| formula | space group | case | theory | remark | highest phonon wavenumber at q = 0 (without LO–TO splitting) [cm⁻¹] | expt. |
|---|---|---|---|---|---|---|
| tetragonal CaCuO$_{2}$ | #123 | at 10 GPa | DFT (PBEsol) | without LO-TO splitting | 659 | CaCuO2 (infinite-layer, P4/mmm): highest zone-centre phonon = 573 cm⁻¹ (film, 300 K, infrared reflectivity) |
| RbBeF3 | Pm-3m | - | hybrid DFT (HSE06) | without LO-TO splitting | 422 | - |
| trigonal GaBP$_{2}$ | #156 | - | PET-MAD-S 1.6 (machine-learned potential) | without LO-TO splitting | 713 | - |
| L11 PtCu | R-3m | +3% biaxial strain in the (0001) plane | DFT (PBE) | without LO-TO splitting | 239 | - |
| cubic TiNb$_{3}$Li$_{4}$ | #229 | biaxial ε$_{∥}$ = -3%, (111) plane | DFT (PBEsol) | without LO-TO splitting | 518 | - |
| rhombohedral Sc$_{2}$InGaN$_{4}$ | #166 | - | DFT (PBEsol) | without LO-TO splitting | 628 | - |
| trigonal CdZn$_{2}$S$_{3}$ | #156 | - | DFT (PBEsol) | without LO-TO splitting | 339 | - |
| ScIn2AlN4 | Cm | - | DFT (PBEsol) | without LO-TO splitting | 645 | - |